We ran r²SCAN on YCo3B2 [P6/mmm, No. 191] (no spin) and found that its volume is 10.7 Å³/atom. As measured, YCo3B2 (P6/mmm) has a volume of 11.01 Å³/atom (diffraction).

When LiTaN2 [I41/amd] is calculated with r²SCAN+rVV10 (remark: without LO-TO splitting), the maximum zone-center phonon frequency (no LO-TO splitting) is 632 cm-1.